Computed values

We ran r²SCAN+rVV10 on a niobium phosphide (001)/tetragonal hafnium oxide (001) stack and found that its closest atomic contact across the interface is 2.05 Å and its interface dipole is -0.000949 eV. We ran DFT-r2SCAN on gadolinium tantalate (GdTaO4) [I4_1/a, tetragonal] and found that its energy above the convex hull is 16 meV atom⁻¹, its E_coh is 7.39 eV atom⁻¹, its mass per unit volume is 8.72 g/cc and its E_form (SOC) is -3.493 eV atom⁻¹. We ran DFT-r2SCAN on ordered Sr0.25Ca0.75HfO3 [Pm, monoclinic] and found that its electron effective mass along b is 0.68 m₀, its electron effective mass along an axis tilted 3 degrees from [101] is 0.69 m₀ and its electron effective mass along an axis tilted 5 degrees from [10−1] is 2.0 m₀. When the point defect H(i) in Yb6Cu22Zn [Fm-3m, cubic] is calculated with DFT-r2SCAN, the interstitial hydrogen binding energy is 1.08 eV, the volume occupied by a single inserted H atom is -3.4 Å³ and the difference in total cell magnetic moment (with minus without one interstitial H atom) is 0.00 μ_B. We ran DFT-r2SCAN on Cu2AuZn2 [C2/m, monoclinic] and found that its bulk resistivity times mean free path along the axis where the product is largest is 11.3 ×10⁻¹⁶ Ω m². We ran r²SCAN+rVV10 on NaCaBrCl2 [P21/m] and found that its minimum Na–Cl interatomic distance is 2.62 Å, its minimum Ca–Cl interatomic distance is 2.78 Å and its minimum Na–Br interatomic distance is 2.79 Å. We ran r²SCAN shifted to the HSE06 gap on BaCu3GaS4 [P3221] and found that its calculated E_onset − Eg is 0.05 eV, its direct absorption onset at α = 10 μm⁻¹ is 3.20 eV, its α_dir(589 nm) is 0.00 per μm and its ideal PCE at 0.5 μm absorber thickness (direct transitions only) is 13.7 %. When HfPd2Zn3 [P4mm, tetragonal] is calculated with DFT-r2SCAN, the spontaneous magnetization is 0.060 T and the degree of spin polarisation at the Fermi energy is 0.0 %. When Mg3Ni4Ga2 [C2/m, monoclinic] is calculated with DFT-r2SCAN, the volume-normalised absorption cross-section of a small spherical particle in water over 400–700 nm is 22 μm²/μm³ and the volume-normalised absorption cross-section of a small spherical particle in water over 700–1350 nm is 5.8 μm²/μm³. We ran r²SCAN+U on CoFe3(PO4)4 [Pm, monoclinic] and found that its net magnetic moment μ is 0.04 μB per atom. We ran DFT-HSE06 on the (011) surface of silicon triboride (SiB3) [Imma, orthorhombic] (2 B termination above SiB3, from the bulk band edges) and found that its surface ionization potential (IP) is 6.71 eV. We ran DFT-r2SCAN on Sc2Pd [Fd-3m, cubic] and found that its Im ε_inter at ħω = 0.5 eV is 68, its Im ε_inter at ħω = 0.75 eV is 44, its Im ε_inter at ħω = 1 eV is 38, its Im ε_inter at ħω = 1.25 eV is 25, its Im ε_inter at ħω = 1.5 eV is 22 and its Im ε_inter at ħω = 2 eV is 19. When β-Al0.5In0.25Ga1.25O3/β-Al1.5Ga0.5O3 on β-Al0.5Ga1.5O3(001) is calculated with a dielectric-dependent hybrid+SOC (remark: this method failed a lab check: barrier for holes), the band offset VBM(β-Al0.5In0.25Ga1.25O3) − VBM(β-Al1.5Ga0.5O3) is 0.370 eV. When Pd4Ag3Ga [I4/mmm] is calculated with DFT-r2SCAN, the bulk resistivity times mean free path along the axis where the product is largest is 17.8 ×10⁻¹⁶ Ω m². We ran DFT-r2SCAN on Ca2Ni4PtAs3 [P-4m2, tetragonal] and found that its real permittivity ε′ at 633 nm is -5.6 and its imaginary relative permittivity (2nk) at 633 nm is 15. When Mo3Co3Al2 [R32, rhombohedral] is calculated with DFT (LDA), the D(E) averaged from about 0.2 eV below to about 0.2 eV above EF is 0.891 states/eV per atom. We ran DFT-r2SCAN on Nb4GaC2As [P-6m2, hexagonal] and found that its bulk resistivity times mean free path along the axis where the product is largest is 47.9 ×10⁻¹⁶ Ω m². When Tb vacancy in Cs3Tb2DyS6 [C2/m] (in the growth that favours it most) is calculated with r²SCAN+rVV10 with HSE06 band edges (remark: further charges may be stable), the formation energy for EF in the middle of the band gap is 3.16 eV. We ran r²SCAN+D3(BJ)-ATM on a freestanding sheet of Hf3S2SeTe3 [Cm, monoclinic] (1 monolayer) and found that its formation energy from the elements is -1.30 eV atom⁻¹. We ran r²SCAN+rVV10 on zirconium phosphite (Zr(HPO3)2) [P-3m1, trigonal] (remark: has imaginary modes; without LO-TO splitting) and found that its highest phonon wavenumber at q = 0 (without LO–TO splitting) is 2529 cm⁻¹. In the lab, CoB (Pnma) shows a volume of 7.86 Å³/atom (diffraction). When CoB [Cmcm] is calculated with DFT-r2SCAN, the mean atomic volume is 7.6 A^3/atom. When Sc2Pt4Al3 [Cmce] is calculated with DFT-r2SCAN, the minimum Pt–Al interatomic distance is 2.47 Å and the minimum Sc–Pt interatomic distance is 2.96 Å. We ran r²SCAN+rVV10 on glassy Hf26.6La4.8Si2.7O65.9 (remark: a learned potential made the glass) and found that its mean Born effective charge (BEC) on hafnium atoms is 4.89 e, its mean Born effective charge (BEC) on lanthanum atoms is 4.25 e, its mean Born effective charge (BEC) on oxygen atoms is -2.42 e and its mean Born effective charge (BEC) on silicon atoms is 3.49 e. As measured, FeGe (B20, P213) has a saturation moment per atom of 0.5 μB (bulk, field-saturated helimagnet). We ran r²SCAN+SOC on monoclinic iron germanide and found that its spin part of the magnetisation is 0.94 T.